First-principles data

We ran r2SCAN+rVV10 on Cs2PdI6 [Fm-3m] and found that its volume is 40 Å³/atom. When Nb2WMoS8 [Pmm2] (+3% biaxial strain in the (010) plane) is calculated with GFN1-xTB (tight binding) (remark: doubtful: it relaxed to a cell whose proportions differ from the given one's by over 8%), the volume is 17 Å³/atom. We ran r2SCAN+U on rhombohedral Cl4MgNi [R-3m] and found that its volume is 22 Å³/atom. When calcite-type magnesium carbonate is calculated with DFT-LDA, the volume is 9 Å³/atom. When it is measured, the volume is 9.29 Å³/atom (diffraction). We ran PET-OMat-S (machine-learned potential) on AlIn3N4 [P-43m] and found that its volume is 15 Å³/atom. When trigonal Br6RbVW [P3m1] is calculated with r2SCAN+U+rVV10, the volume is 33 Å³/atom. We ran SevenNet-l3i5 (machine-learned potential) on trigonal As3GaIn2 [P3m1] and found that its volume is 28 Å³/atom. When monoclinic BMnNbO5 [C2/c] is calculated with r2SCAN+U, the volume is 11 Å³/atom. We ran DFT (PBEsol) on Ru2CoNiAl4 [Cmmm] (-2% biaxial strain in the (001) plane) and found that its volume is 12 Å³/atom. We ran r2SCAN meta-GGA on orthorhombic AsSbTh [Pnma] and found that its volume is 27 Å³/atom. We ran DFT (PBE) on CsBi2 [P63/mmc] and found that its volume is 40 Å³/atom. We ran PBE+D3 on triclinic F8O5S4 [P1] and found that its volume is 17 Å³/atom. We ran r2SCAN meta-GGA on tetragonal InLa2Pd2 [P4/mbm] and found that its volume is 25 Å³/atom. When B1 sodium bromide is calculated with PET-OMAD-S (machine-learned potential), the volume is 26 Å³/atom. As measured, it has a volume of 26.65 Å³/atom (305 K, diffraction). We ran r2SCAN+rVV10 on monoclinic Br6CuRb2Rh [C2/m] and found that its volume is 27 Å³/atom. When Mn5C2 [C2/c] (no spin) is calculated with r2SCAN meta-GGA, the volume is 9 Å³/atom. In the lab, Mn5C2 (C2/c) shows a volume of 9.66 Å³/atom (298 K, diffraction). We ran r2SCAN meta-GGA on orthorhombic NbS3Tl [Cmc21] and found that its volume is 25 Å³/atom. We ran r2SCAN meta-GGA on Mn(NH2)2 [Ibam] and found that its volume is 10 Å³/atom. Measurements on Mn(NH2)2 (I41/acd) find a volume of 9.42 Å³/atom (diffraction). When cubic indium phosphide [F-43m] (+0.75% uniaxial strain along [001]) is calculated with Vashishta (force field), the volume is 25 Å³/atom. Experiment gives unstrained InP (F-43m) a volume of 25.03 Å³/atom (diffraction). When wurtzite gallium nitride (-3% uniaxial strain along [0001]) is calculated with DFT (PBEsol), the volume is 11 Å³/atom. When unstrained GaN (P63mc) is measured, the volume is 11.52 Å³/atom (diffraction). We ran DFT (PBE) on pyrite-type magnesium ditelluride [Pa-3] and found that its volume is 30 Å³/atom. In the lab, it shows a volume of 28.89 Å³/atom (diffraction). We ran DFT (PBE) on orthorhombic AuBiRb2 [Cmcm] and found that its volume is 42 Å³/atom. We ran r2SCAN+rVV10 on CsRbO [C2/m] and found that its volume is 30 Å³/atom. We ran r2SCAN meta-GGA on tetragonal ordered Sn0.75Si0.25 [P-4m2] and found that its volume is 31 Å³/atom.